| Formula | Space group | Case | Theory | Remark | Result | experiment |
|---|---|---|---|---|---|---|
| CuNbO3 | C2/m, #12 | +3% biaxial strain in the (100) plane | r2SCAN+D3(BJ)-ATM | - | atomic volume 14.1 A^3/atom | unstrained CuNbO3 (C2/m): volume = 13.54 Å³/atom (diffraction) |
| CaGe2N4Zn | I-4, #82 | - | HSE06 hybrid DFT | - | calculated band gap Eg 3.08 eV | - |
| Mn8WZr3 | P1, #1 | - | r2SCAN meta-GGA | - | size of the spin moment per tungsten atom with spin-orbit interaction included 0.17 μ_B; net spin magnetisation including spin-orbit coupling 0.51 μB per formula unit | - |
| ReAlSi | I4mm | - | DD-r2SCANH with spin-orbit coupling | - | smallest vertical gap relative to the band gap Eg, both from DD-r2SCANH 0.48 eV | - |
| Br2GeSc2 | R-3m, #166 | at 300 K | r2SCAN+rVV10 | - | a-axis κph within one 100 nm crystallite 6.3 W/m·K; intragrain lattice thermal conductivity along b for a grain size of 100 nm 6.3 W/m·K; κL ∥ c (within one 100 nm grain) 0.58 W/m·K | - |
| P2S6V | P1, #1 | - | r2SCAN+rVV10 shifted to the HSE06 gap | - | n (λ = 589 nm, E at 19° to a) 2.48; principal refractive index at 589 nm (27° from b) 2.59; refractive index at 589 nm at 18° to the c axis 2.95 | - |
| MnPW | Pnma, #62 | - | r2SCAN meta-GGA | - | magnetic moment 0.00 μB/atom | - |
| EuPO4 | P21/c | - | HSEsol | - | shear modulus (isotropic average) 65.7 GPa; polycrystalline Young's modulus E 169 GPa; isotropic Poisson's ratio 0.288; stiffness matrix element C11 268 GPa; stiffness matrix element C12 74.9 GPa; stiffness matrix element C13 84.9 GPa | shear modulus = 63 GPa (monazite), Young's modulus = 162 GPa (polycrystal) |
| K3NaO9Pu2 | P-3m1, #164 | - | HSE06 hybrid DFT | - | calculated min. direct gap 2.84 eV | - |
| PTi2 | Pnma, #62 | on the lattice of V2P | DFT (PBEsol) | - | density of states N(E) averaged over approximately EF ± 0.4 eV 0.697 states/eV per atom | - |
| Br6Ge2Sn | P-3m1, #164 | - | r2SCAN+rVV10 | - | atomic volume 30.7 A^3/atom | - |
| P3221 SiO2(10-10) on R-3c IrF3(01-12) | - | - | r2SCAN+rVV10 | - | shortest interfacial contact distance 1.65 angstrom | - |
| WRh | Pmma | -1.2% biaxial strain in the (010) plane | r2SCAN meta-GGA | - | longest Rh–neighbour distance in the first coordination sphere 2.762 angstrom; strain component in the direction normal to (010) 0.750 % | - |
| AlAu2Ca2Ga3 | Cm, #8 | at 4 GPa | DFT (PBEsol) | - | atomic volume 18.5 A^3/atom | - |
| F6Tl2Zr | P-3m1, #164 | at 7.5 GPa | TPSSh | - | calculated band gap Eg 5.32 eV | - |
| V3Mn2 | P4/mmm | - | r2SCAN meta-GGA | - | ρ × λ (worst axis) 26.1 ×10⁻¹⁶ Ω m²; spin polarization P of the electric current -15 % | - |
| Ga4In4Mg | I4/mmm, #139 | - | r2SCAN meta-GGA | - | absorptive part of the interband relative permittivity at 0.5 eV 228; absorptive part of the interband relative permittivity at 0.75 eV 132; absorptive part of the interband relative permittivity at 1 eV 80; absorptive part of the interband relative permittivity at 1.25 eV 56; absorptive part of the interband relative permittivity at 1.5 eV 43; absorptive part of the interband relative permittivity at 2 eV 18 | - |
| Bi2DyIO4 | P4/mmm, #123 | H interstitial, in the growth that favours it most | r2SCAN with HSE06 band edges | further charges may be stable | defect formation energy ΔHD,q (q = +1, EF = EV) -0.46 eV; defect formation energy ΔHD,q (q = -1, EF = EV) 3.86 eV | - |
| YNbN2 | P63/mmc | - | HSE06+SOC | - | relaxation-time-normalized electrical conductivity of the undoped crystal at 300 K 0.0023 ×10¹⁸ per Ω m s; relaxation-time-normalized electrical conductivity of the undoped crystal at 600 K 0.18 ×10¹⁸ per Ω m s; relaxation-time-normalized electrical conductivity of the undoped crystal at 900 K 0.95 ×10¹⁸ per Ω m s | - |
| B12CaLa | P4/mmm, #123 | - | r2SCAN meta-GGA | - | lightness (L*) 57; CIELAB red-green coordinate a* -9; b* value -6; C* (CIELAB color) 11 | - |
| Mg3B7O13F | R3c | - | r2SCAN meta-GGA | signs depend on the cell's orientation | electronic term of the EO tensor element r33 0.53 pm/V; electronic term of the EO tensor element r51 -0.18 pm/V; electronic term of the EO tensor element r22 0.19 pm/V; electronic term of the EO tensor element r13 -0.18 pm/V | - |
| C10H15N9Zn | P-1, #2 | - | r2SCAN+rVV10 shifted to the HSE06 gap | - | threshold energy for direct absorption of 1 per micrometer 3.21 eV; calculated excess of the optical onset over the energy gap 0.04 eV; threshold energy for direct absorption of 10 per micrometer 3.74 eV; optical absorption coefficient for vertical transitions at a wavelength of 589 nm 0.00 per μm; maximum theoretical PV efficiency for a 0.5-micrometer-thick absorber (direct absorption only) 2.7 % | - |
| YAgAuZn | F-43m | - | r2SCAN meta-GGA | - | λ at the reflectance dip 440 nm; reflectance at the dip minimum 30 % | - |
| Fe2RuRhPt2 | P4mm | 1 + 1 superlattice | v2-sregTM | not the ground state | density of states N(E) averaged over approximately EF ± 0.4 eV 1.073 states/eV per atom; spin polarisation of the electronic states near the Fermi level 3.35 %; maximum local spin moment 2.856 μ_B | - |